{"compound": "Mg10Si3O14(OH)4", "space_group": "Pnn2", "method": "DFT-PBEsol", "single-crystal elastic constant C33 [GPa]": 272, "single-crystal elastic constant C44 [GPa]": 85.9, "single-crystal elastic constant C66 [GPa]": 85.4}
{"compound": "Cs2ZrCl6", "space_group": "P-3m1", "method": "DFT-PBEsol", "single-crystal elastic constant C33 [GPa]": 19.74, "single-crystal elastic constant C44 [GPa]": 4.14, "Poisson's ratio νH in the Hill approximation": 0.284, "isotropic aggregate VP [km s⁻¹]": 2.507, "S-wave velocity of the polycrystalline material [km s⁻¹]": 1.378, "Debye characteristic temperature from elastic data [K]": 146.9}
{"compound": "BaMgPb", "space_group": "P4/nmm", "method": "DFT-PBEsol", "single-crystal elastic constant C33 [GPa]": 48.37, "single-crystal elastic constant C44 [GPa]": 15.96, "Poisson's ratio νH in the Hill approximation": 0.237, "isotropic aggregate VP [km s⁻¹]": 3.048, "S-wave velocity of the polycrystalline material [km s⁻¹]": 1.789, "Debye characteristic temperature from elastic data [K]": 184.0}
{"compound": "YbP", "space_group": "Fm-3m", "method": "r2SCAN+D4", "single-crystal elastic constant C33 [GPa]": 187, "single-crystal elastic constant C44 [GPa]": 23.5, "single-crystal elastic constant C66 [GPa]": 23.5, "observed": "C44 = 62 GPa (NaCl structure, single crystal, Brillouin scattering)"}
{"compound": "LaSF", "space_group": "P-6m2", "method": "DFT (r2SCAN)", "single-crystal elastic constant C33 [GPa]": 153.7, "single-crystal elastic constant C44 [GPa]": 33.83, "Poisson's ratio νH in the Hill approximation": 0.303, "isotropic aggregate VP [km s⁻¹]": 5.337, "S-wave velocity of the polycrystalline material [km s⁻¹]": 2.838, "Debye characteristic temperature from elastic data [K]": 348.8}
{"compound": "rock-salt NbC", "method": "LAK", "single-crystal elastic constant C33 [GPa]": 653, "single-crystal elastic constant C44 [GPa]": 182, "single-crystal elastic constant C66 [GPa]": 182, "observed": "C44 = 150 GPa (rock salt, single crystal)"}
{"compound": "magnetite (Fe3O4)", "method": "PBE+D3", "remark": "D3 may have made this false", "single-crystal elastic constant C33 [GPa]": 238, "single-crystal elastic constant C44 [GPa]": 59.9, "single-crystal elastic constant C66 [GPa]": 59.9, "observed": "C44 = 97.1 GPa (magnetite, single crystal, 298 K)"}
{"compound": "YbTe", "space_group": "Fm-3m", "method": "vdW-DF3-opt2", "single-crystal elastic constant C33 [GPa]": 118, "single-crystal elastic constant C44 [GPa]": 19.7, "single-crystal elastic constant C66 [GPa]": 19.7}
{"compound": "rhombohedral Bi2Te3", "space_group": "R-3m", "method": "MS2", "single-crystal elastic constant C33 [GPa]": 9.8, "single-crystal elastic constant C44 [GPa]": 12.6, "single-crystal elastic constant C66 [GPa]": 22.4, "observed": "C33 = 47.68 GPa (single crystal, 300 K, sound velocity), C44 = 27.4 GPa (at room temperature, on a single crystal), C66 = 23.35 GPa (single crystal, 300 K, sound velocity)"}
{"compound": "fcc Cu", "method": "rVV10", "single-crystal elastic constant C33 [GPa]": 174, "single-crystal elastic constant C44 [GPa]": 75.8, "single-crystal elastic constant C66 [GPa]": 75.8, "observed": "C44 = 75.4 GPa (fcc), C66 = 75.2 GPa (single crystal)"}
{"compound": "Ba2SrSb2", "space_group": "P-3m1", "method": "DFT-PBEsol", "single-crystal elastic constant C33 [GPa]": 46.00, "single-crystal elastic constant C44 [GPa]": 14.98, "Poisson's ratio νH in the Hill approximation": 0.312, "isotropic aggregate VP [km s⁻¹]": 3.057, "S-wave velocity of the polycrystalline material [km s⁻¹]": 1.597, "Debye characteristic temperature from elastic data [K]": 154.2}
{"compound": "Cu2NbAs2", "space_group": "P-3m1", "method": "DFT-PBEsol", "single-crystal elastic constant C33 [GPa]": 178.0, "single-crystal elastic constant C44 [GPa]": 52.92, "Poisson's ratio νH in the Hill approximation": 0.374, "isotropic aggregate VP [km s⁻¹]": 4.945, "S-wave velocity of the polycrystalline material [km s⁻¹]": 2.217, "Debye characteristic temperature from elastic data [K]": 296.3}
{"compound": "LaPtP", "space_group": "P63/mmc", "method": "DFT-PBEsol", "single-crystal elastic constant C33 [GPa]": 155.6, "single-crystal elastic constant C44 [GPa]": 46.20, "direction-averaged ωp [eV]": 2.614, "basal-plane Drude plasma energy ħω_p [eV]": 2.958, "ωp ∥ c [eV]": 1.732, "(ρλ)_avg over directions [10⁻¹⁶ Ω m²]": 31.38}
{"compound": "scheelite-type BaMoO4", "method": "DFT (r2SCAN)", "single-crystal elastic constant C33 [GPa]": 86.0, "single-crystal elastic constant C44 [GPa]": 28.6, "single-crystal elastic constant C66 [GPa]": 34.0}
{"compound": "Hf2NiAl3", "space_group": "R-3m", "method": "hybrid DFT (HSE06)", "single-crystal elastic constant C33 [GPa]": 279.7, "single-crystal elastic constant C44 [GPa]": 92.02, "Poisson's ratio νH in the Hill approximation": 0.218, "isotropic aggregate VP [km s⁻¹]": 5.583, "S-wave velocity of the polycrystalline material [km s⁻¹]": 3.353, "Debye characteristic temperature from elastic data [K]": 436.2}
{"compound": "CaAgZnSi2", "space_group": "I-4m2", "method": "DFT (r2SCAN)", "single-crystal elastic constant C33 [GPa]": 171.1, "single-crystal elastic constant C44 [GPa]": 56.83, "Poisson's ratio νH in the Hill approximation": 0.247, "isotropic aggregate VP [km s⁻¹]": 5.516, "S-wave velocity of the polycrystalline material [km s⁻¹]": 3.196, "Debye characteristic temperature from elastic data [K]": 400.0}
{"compound": "C15 ZrMo2", "space_group": "Fd-3m", "method": "revTPSS", "single-crystal elastic constant C33 [GPa]": 277, "single-crystal elastic constant C44 [GPa]": 70.5, "single-crystal elastic constant C66 [GPa]": 70.5}
{"compound": "NbPdGa", "space_group": "P63/mmc", "method": "DFT-PBEsol", "single-crystal elastic constant C33 [GPa]": 267.6, "single-crystal elastic constant C44 [GPa]": 49.41, "direction-averaged ωp [eV]": 5.130, "basal-plane Drude plasma energy ħω_p [eV]": 3.509, "ωp ∥ c [eV]": 7.370, "(ρλ)_avg over directions [10⁻¹⁶ Ω m²]": 9.838}
{"compound": "Cs2TiClBr5", "space_group": "I4mm", "method": "DFT-PBEsol", "single-crystal elastic constant C33 [GPa]": 17.55, "single-crystal elastic constant C44 [GPa]": 7.69, "Poisson's ratio νH in the Hill approximation": 0.271, "isotropic aggregate VP [km s⁻¹]": 2.147, "S-wave velocity of the polycrystalline material [km s⁻¹]": 1.204, "Debye characteristic temperature from elastic data [K]": 124.7}
{"compound": "matlockite-type SrClF", "space_group": "P4/nmm", "method": "optB86b-vdW", "single-crystal elastic constant C33 [GPa]": 78.1, "single-crystal elastic constant C44 [GPa]": 29.1, "single-crystal elastic constant C66 [GPa]": 32.2, "observed": "C33 = 76.8 GPa (ultrasonic and Brillouin scattering), C44 = 28.7 GPa (ultrasonic and Brillouin scattering), C66 = 31.5 GPa (ultrasonic and Brillouin scattering)"}
{"compound": "Li2GeO3", "space_group": "Cmc21", "method": "HSEsol", "single-crystal elastic constant C33 [GPa]": 138, "single-crystal elastic constant C44 [GPa]": 57.9, "single-crystal elastic constant C66 [GPa]": 38.2}
{"compound": "B2 RuAl", "space_group": "Pm-3m", "method": "optB86b-vdW", "single-crystal elastic constant C33 [GPa]": 329, "single-crystal elastic constant C44 [GPa]": 127, "single-crystal elastic constant C66 [GPa]": 127}
{"compound": "chalcopyrite ZnSnP2", "space_group": "I-42d", "method": "hybrid DFT (HSE06)", "single-crystal elastic constant C33 [GPa]": 114, "single-crystal elastic constant C44 [GPa]": 55.8, "single-crystal elastic constant C66 [GPa]": 55.1}
{"compound": "cubic perovskite KNbO3", "method": "r2SCAN+D4", "single-crystal elastic constant C33 [GPa]": 431, "single-crystal elastic constant C44 [GPa]": 102, "single-crystal elastic constant C66 [GPa]": 102, "observed": "C44 = 90 GPa (cubic perovskite)"}
{"compound": "Y4ZnGe3", "space_group": "P4/mmm", "method": "DFT-PBEsol", "single-crystal elastic constant C33 [GPa]": 113.4, "single-crystal elastic constant C44 [GPa]": 27.37, "Poisson's ratio νH in the Hill approximation": 0.339, "isotropic aggregate VP [km s⁻¹]": 4.224, "S-wave velocity of the polycrystalline material [km s⁻¹]": 2.087, "Debye characteristic temperature from elastic data [K]": 250.1}
{"compound": "CaZnGa3", "space_group": "I-4m2", "method": "DFT-PBEsol", "single-crystal elastic constant C33 [GPa]": 147.2, "single-crystal elastic constant C44 [GPa]": 43.42, "Poisson's ratio νH in the Hill approximation": 0.245, "isotropic aggregate VP [km s⁻¹]": 4.553, "S-wave velocity of the polycrystalline material [km s⁻¹]": 2.647, "Debye characteristic temperature from elastic data [K]": 329.2}
{"compound": "Na3VSSe3", "space_group": "R3m", "method": "DFT (r2SCAN)", "single-crystal elastic constant C33 [GPa]": 11.87, "single-crystal elastic constant C44 [GPa]": 6.40, "Poisson's ratio νH in the Hill approximation": 0.335, "isotropic aggregate VP [km s⁻¹]": 2.595, "S-wave velocity of the polycrystalline material [km s⁻¹]": 1.292, "Debye characteristic temperature from elastic data [K]": 123.5}
{"compound": "NbMoAl6", "space_group": "P4/mmm", "method": "DFT-PBEsol", "single-crystal elastic constant C33 [GPa]": 276.5, "single-crystal elastic constant C44 [GPa]": 104.3, "Poisson's ratio νH in the Hill approximation": 0.238, "isotropic aggregate VP [km s⁻¹]": 7.351, "S-wave velocity of the polycrystalline material [km s⁻¹]": 4.312, "Debye characteristic temperature from elastic data [K]": 574.1}
{"compound": "TiO2", "space_group": "P42/mnm", "system": "on the lattice of SnO2", "method": "DFT (r2SCAN)", "single-crystal elastic constant C33 [GPa]": 266.6, "single-crystal elastic constant C44 [GPa]": 93.73, "Poisson's ratio νH in the Hill approximation": 0.182, "isotropic aggregate VP [km s⁻¹]": 7.736, "S-wave velocity of the polycrystalline material [km s⁻¹]": 4.824, "Debye characteristic temperature from elastic data [K]": 688.5, "observed": "unstrained TiO2 (P42/mnm): Poisson's ratio = 0.28 (296 K, purity 99.6%, sample density 4.01 g/cm3); unstrained TiO2 (rutile, P42/mnm): C33 = 460 GPa (single crystal), C44 = 120 GPa (single crystal), longitudinal speed of sound = 9.21 km/s, transverse speed of sound = 5.15 km/s (polycrystal), Debye temperature = 758 K"}
{"compound": "chalcopyrite ZnSiP2", "method": "BLYP", "single-crystal elastic constant C33 [GPa]": 122, "single-crystal elastic constant C44 [GPa]": 67.6, "single-crystal elastic constant C66 [GPa]": 64.7}
{"compound": "Pd2AgSn", "space_group": "P4/mmm", "method": "DFT-PBEsol", "single-crystal elastic constant C33 [GPa]": 174.7, "single-crystal elastic constant C44 [GPa]": 39.76, "Poisson's ratio νH in the Hill approximation": 0.392, "isotropic aggregate VP [km s⁻¹]": 4.154, "S-wave velocity of the polycrystalline material [km s⁻¹]": 1.754, "Debye characteristic temperature from elastic data [K]": 232.3}
{"compound": "Ti2W2C3", "space_group": "I4/mmm", "method": "DFT-PBEsol", "single-crystal elastic constant C33 [GPa]": 483.6, "single-crystal elastic constant C44 [GPa]": 132.7, "Poisson's ratio νH in the Hill approximation": 0.255, "isotropic aggregate VP [km s⁻¹]": 6.876, "S-wave velocity of the polycrystalline material [km s⁻¹]": 3.946, "Debye characteristic temperature from elastic data [K]": 581.6}